DFT results

According to r2SCAN+D3(BJ), BaI5La in C2/c (remark: doubtful: it includes the strain energy of another functional's geometry) has an energy of formation of -2.15 eV per atom.
At the HSE06 level, BiSnTl in R3m (remark: doubtful: it includes the strain energy of another functional's geometry) shows an energy of formation of 0.05 eV per atom.
According to rev-vdW-DF2, a 2D form of PdTaTe5 in Cmcm (1 layer thick) has an energy of formation of -0.22 eV per atom.
At the r²SCAN level, Mg3Pt4Si2 in C2/m shows an energy of formation of -0.78 eV per atom.
At the r2SCAN+rVV10+SOC level, Al3HfRh8 in P3m1 shows an energy of formation of -0.31 eV per atom.
According to PBEsol, MgSe4Sr3 in P4/mmm has an energy of formation of -1.79 eV per atom.
According to RPA@r2SCAN, AlCuSSe in C2/m has an energy of formation of -0.84 eV per atom.
At the r²SCAN level, AsMnOSc in P4/nmm shows an energy of formation of -1.95 eV per atom.
At the TM level, Y4As3P in Pm-3m shows an energy of formation of -1.65 eV per atom.
At the r2SCAN+rVV10 level, RbTl3I4 in Cmmm shows an energy of formation of -0.95 eV per atom.
According to r2SCAN+rVV10, AgCsKNbS4 in I-4 has an energy of formation of -1.15 eV per atom.
When Si3N4 (Fd-3m) is measured, the formation enthalpy is -776 kJ/mol (powder, oxide melt drop solution calorimetry). According to BEEF-vdW, γ-silicon nitride has an energy of formation of -0.87 eV per atom.
At the r²SCAN level, Al2C2NbZr3 in P3m1 shows an energy of formation of -0.70 eV per atom.
According to r²SCAN, Mo2O5 in Cmmm has an energy of formation of -2.07 eV per atom.
According to r2SCAN+U, Ca2CuTeO6 in P21/c has an energy of formation of -2.12 eV per atom.
According to PET-MAD-S 1.6+D3(BJ) (machine-learned potential), ordered Zn0.5Cd0.5SiAs2 in I-4 has an energy of formation of -0.22 eV per atom.
At the PBEsol level, BO3PSr3 in P6_3/mmc shows an energy of formation of -2.39 eV per atom.
At the HSE06 level, CaO3Tl in Pm-3m (remark: doubtful: it includes the strain energy of another functional's geometry) shows an energy of formation of -1.00 eV per atom.
At the PBEsol level, Ba2Pd4AuSn3 in P-4m2 shows an energy of formation of -0.67 eV per atom.
According to r²SCAN, Mn2TaTi4V3 in Amm2 has an energy of formation of 0.03 eV per atom.
As measured, YP (Fm-3m) has a formation enthalpy of -73.7 kcal/mol (NaCl type). At the r²SCAN level, rock salt yttrium monophosphide in Fm-3m shows an energy of formation of -1.87 eV per atom.
At the r²SCAN level, Ba2CuNiZn6 in Fm-3m shows an energy of formation of -0.15 eV per atom.
At the r2SCAN+U level, Fe4Mo3O14 in I-42m shows an energy of formation of -1.78 eV per atom.
According to r²SCAN, Cr6Re7 in R-3m has an energy of formation of 0.09 eV per atom.
According to PBEsol, N2RuVZr in R3m has an energy of formation of -0.87 eV per atom.
At the r2SCAN+U level, a substitutionally disordered alloy of SrxCa1−xV3O7 (x = 0.25) in Pnma shows an energy of formation of -2.71 eV per atom.
According to r2SCAN+U+rVV10, Cl5CoCuK in C2/c has an energy of formation of -1.20 eV per atom.
According to r2SCAN+rVV10, AtBr3Cs4 in Cmmm has an energy of formation of -1.90 eV per atom.
At the r2SCAN+U level, CuHPO4 (copper(II) hydrogen phosphate) in R-3 shows an energy of formation of -1.75 eV per atom.
According to r2SCAN+U, BaFe6K2O11 in P4bm has an energy of formation of -1.89 eV per atom.
At the r²SCAN level, AgSbTe in Pnma shows an energy of formation of -0.06 eV per atom.
According to BEEF-vdW, Ga3Hf2Nb3Ti3Zr in Cmm2 has an energy of formation of -0.24 eV per atom.